We ran GW (G0W0 from r2SCAN) on chloranil (C6Cl4O2) (+0.75% biaxial strain in the (001) plane) and found that its calculated Eg^dir is 4.267 eV.

We ran DSH+SOC on hanawaltite (Hg7O3Cl2) (-1% biaxial strain in the (001) plane) and found that its calculated Eg^dir is 2.235 eV.

In experiments on unstrained Bi2O3 (β, tetragonal, P-421c), the band gap is 2.58 eV. When monoclinic Bi2O3 (+2% uniaxial strain along [100]) is calculated with PBEsol, the calculated Eg^dir is 2.361 eV.

When Ge3C5 (space group P1, #1) is calculated with HSE06 (remark: doubtful), the calculated Eg^dir is 1.790 eV.

We ran PBE0-1/3 on Ir8Te5S7 (space group P1, #1) (-2.4% biaxial strain in the (001) plane) and found that its calculated Eg^dir is 1.687 eV and its median of the optical transition energies is 4.665 eV.

When CdHg3Se2Te2 (space group Pmm2, #25) is calculated with HSE06, the calculated Eg^dir is 0.216 eV.

We ran BLYP on NaOH (space group R3m) and found that its calculated Eg^dir is 3.302 eV.

In experiments on SnIrTa (F-43m), the smallest direct gap is 2.4 eV (powder, diffuse reflectance). When half-Heusler SnIrTa is calculated with HSE06, the calculated Eg^dir is 2.347 eV.

When CIF3 (space group Cmc21, #36) (+0.75% biaxial strain in the (010) plane) is calculated with HSE06+D3, the calculated Eg^dir is 4.762 eV, the E_strain is -0.224 meV/atom and the average in-plane stress (tensile positive) is 0.079 GPa.

We ran CAM-B3LYP on Pb2SrO2F2 (space group C2/m, #12) and found that its calculated Eg^dir is 6.238 eV.

When Al2GaP3 (space group P3m1, #156) is calculated with GW (G0W0 from PBE), the calculated Eg^dir is 2.939 eV.

Experiment gives Al0.5In0.5N (alloy, wurtzite, P63mc) an optical gap of 2.56 eV (film, sputtered on sapphire, degenerate n-type 10^20-10^21 cm-3, Burstein-Moss shifted). When AlInN2 (space group P3m1, #156) (-1% biaxial strain in the (11-20) plane) is calculated with evGW0@r2SCAN, the calculated Eg^dir is 2.232 eV.

When the (110) facet of BiAgSr (space group F-43m, #216) (7.5 Å film) is calculated with PBEsol, the calculated Eg^dir is 0.396 eV.

We ran RS-DDH on PbCaBa2Se4 (space group P2/m, #10) (on the lattice of Ba2CaPbTe4) and found that its calculated Eg^dir is 3.093 eV.

We ran B1WC on Ga3P2As (space group Imm2) and found that its calculated Eg^dir is 2.251 eV.

We ran HSE06 on the (010) facet of Cd3LiCsO4 (space group Cm, #8) (5.6 Å film) and found that its calculated Eg^dir is 2.180 eV.